First-principles data

Crystal & Space group & Case & lab value & Method & Remark & Result \\
\hline
Sc2HfAuN & P4/mmm & - & - & DFT (r2SCAN) & - & electrons per atom (filled shells, N 2p) 4.2; band centre from the Fermi level (filled shells, N 2p) -4.62 eV \\
BiOF(001) (P4/nmm)/ZnS(100) (F-43m) & - & - & - & r²SCAN+rVV10 with HSE06 band edges & - & valence offset (film less substrate) -2.18 eV; conduction offset (film less substrate) -1.38 eV \\
olivine-type Mg2SiSe4 & - & Si_Mg, site 4a: 0 0 0 & - & r²SCAN with HSE06 band edges & - & unpaired electrons (charge +2) 0.00; unpaired electrons (charge +1) 1; unpaired electrons (charge 0) 0.00 \\
Ni2YCaAs2 & P-3m1, No. 164 & - & - & DFT (r2SCAN) & - & states at the Fermi level 0.28 per eV per atom \\
Au8Ag2Nb & C2/m, No. 12 & - & - & DFT (r2SCAN) & - & unscreened plasma energy of free electrons 2.77 eV; least unscreened plasma energy over polarisations 2.16 eV; sunlight absorbed by an opaque piece 37 %; daylight through a 10 nm film 12 %; width of hyperbolic range 0.00 eV; mean interband ε2 from 800 to 2500 nm 43 \\
Mg6PdZn & I4/mmm & - & - & DFT (r2SCAN) & - & shear modulus 26.3 GPa; Young's modulus 67.4 GPa; Poisson ratio 0.28; density 3.42 g/cm³; hydrostatic bulk modulus 49.2 GPa; universal anisotropy index 4.9 \\
Sn4Pt2Ca & Pnma, No. 62 & - & - & DFT (r2SCAN) & - & field gradient Vzz (Ca) 1.65 ×10²¹ V/m²; field gradient's asymmetry (Ca) 0.38; quadrupole coupling size (Ca) 1.63 MHz; highest NQR line (Ca) 0.344 MHz \\
pyrite-type zinc fluoride & - & - & ZnF2 (P42/mnm): cohesive energy = 3.63 eV per atom (heats of formation); ZnF2 (tetragonal, P42/mnm): density = 4.9 g/cm³ & DFT (r2SCAN) & - & energy above hull 33 meV/atom; cohesive energy 3.63 eV/atom; density 5.44 g/cm³ \\
BaZnS2O8 & P-3, No. 147 & - & - & DFT (r2SCAN) & - & vibrational free energy (50 K) 88 meV/atom; vibrational free energy (100 K) 86 meV/atom; vibrational free energy (200 K) 75 meV/atom; vibrational free energy (298 K) 58 meV/atom; vibrational free energy (600 K) -27 meV/atom; vibrational free energy (1000 K) -191 meV/atom \\
MoTa & Pm-3m, No. 221 & - & - & DFT-PBEsol & - & formation energy -0.19 eV per atom \\
fenaksite (FeNaKSi4O10) & - & - & - & r²SCAN+U and HSE06 & - & highest polar longitudinal frequency 1183 cm-1 \\
Al8GaAu4La & I4/mmm, No. 139 & - & - & DFT (r2SCAN) & - & interband ε2 (0.5 eV) 86; interband ε2 (0.75 eV) 50; interband ε2 (1 eV) 25; interband ε2 (1.25 eV) 14; interband ε2 (1.5 eV) 9.0; interband ε2 (2 eV) 11 \\
YBiTeO6 & P-31c & holes & - & HSE06 with spin–orbit coupling & - & highest power factor over relaxation time (with a coefficient of at least 100 microvolt per K, 300 K) 2.9 ×10¹⁰ W/(m K² s) \\
AgSrP & P63/mmc, No. 194 & O_P, in the growth regime where the defect forms most readily & - & r²SCAN with HSE06 band edges & - & formation energy with Fermi level at valence band top (charge +1) 2.97 eV; formation energy with Fermi level at valence band top (charge 0) 3.23 eV; formation energy with Fermi level at valence band top (charge -1) 3.67 eV; formation energy with Fermi level at valence band top (charge -2) 4.63 eV; formation energy with Fermi level at valence band top (charge -3) 5.86 eV \\
Co5Mo & Cmmm, No. 65 & - & - & PBEsol+DMFT & - & largest lasting moment of a d shell in the paramagnet 0.544 μB; largest instantaneous moment of a d shell 1.778 μB; mass enhancement of the quasiparticles 1.807 \\
Fr2NaInSb2 & Ibam & - & - & r²SCAN+rVV10 & - & field gradient Vzz (In) 1.37 ×10²¹ V/m²; field gradient's asymmetry (In) 0.20; quadrupole coupling size (In) 25.5 MHz; highest NQR line (In) 4.24 MHz; field gradient Vzz (Sb) -21.6 ×10²¹ V/m²; field gradient's asymmetry (Sb) 0.09 \\
Sr2Pd6As3 & P-62m & - & - & DFT (r2SCAN) & - & states at the Fermi level 0.23 per eV per atom \\
Ba4AsTe2Cl & P2/m, No. 10 & - & - & r²SCAN+rVV10 & - & volume 39.4 Å³ per atom \\
amorphous Si65Al35 oxide & - & - & - & hybrid DFT (HSE06) & a learned potential made the glass & computed gap with tail states 5.961 eV \\
InPd3Sb2 & P21/m, No. 11 & - & - & DFT (r2SCAN) & - & states at the Fermi level 0.32 per eV per atom \\
ZrMgN2 & I41/amd, No. 141 & - & - & TASK & - & computed excess of the least direct gap over the band gap in TASK 0.00 eV \\
Ba3GeS5 & Pnma, No. 62 & - & volume = 27.49 Å³/atom (296 K, diffraction) & PBE+D3 & - & volume 27.1 Å³ per atom \\
OsSr2NaO6 & P21/c, No. 14 & - & - & DFT (r2SCAN) & - & quadrupole coupling size (Sr) 28.1 MHz; highest NQR line (Sr) 4.61 MHz \\
CoC2O4·4H2O & P-1, No. 2 & - & - & hybrid DFT (HSE06) & - & computed least direct gap 4.32 eV \\
Cr2(SO4)3 (chromium(III) sulfate) & R-3, No. 148 & - & formation enthalpy = -2950 kJ/mol (hexagonal, 298 K) & r²SCAN+U & - & formation energy -1.79 eV per atom \\
Aurivillius-phase barium bismuth niobate & - & - & - & r²SCAN+rVV10 & - & density 7.77 g/cm³; energy above competing phases 13 meV/atom; cohesive energy 5.84 eV/atom \\
TiO(SeO4) & Pnma & - & - & DFT (r2SCAN) & - & field gradient Vzz (Ti) 3.94 ×10²¹ V/m²; field gradient's asymmetry (Ti) 0.76; quadrupole coupling size (Ti) 23.5 MHz; highest NQR line (Ti) 4.73 MHz; field gradient Vzz (Se) 1.33 ×10²¹ V/m²; field gradient's asymmetry (Se) 0.08 \\
HgCdSe4C4N4 & I-4, No. 82 & - & - & DFT (r2SCAN) & - & elastic constant (C11) 22.2 GPa; elastic constant (C12) 7.6 GPa; elastic constant (C13) 6.3 GPa; elastic constant (C33) 6.1 GPa; elastic constant (C44) 4.2 GPa; elastic constant (C66) 2.0 GPa \\
Pt3Pd3V2 & Pmmm, No. 47 & - & - & DFT-PBEsol & without LO-TO splitting & highest zone-center phonon 230 cm⁻¹ \\
Sb3P5O14 & P-1, No. 2 & - & - & GW (G0W0 from PBEsol) & - & computed smallest direct gap 4.831 eV \\
Bi2Ba4O & I4mm, No. 107 & - & - & phonons at Γ and the response to a field (r²SCAN) & - & static permittivity, as AMSET was given it 23.3; polar phonon's effective energy 18 meV \\
Al3Pt2Ba & Cmcm, No. 63 & - & - & DFT (r2SCAN) & - & mean Bader charge (Ba) 1.13 e; mean Bader charge (Pt) -2.79 e; mean Bader charge (Al) 1.48 e \\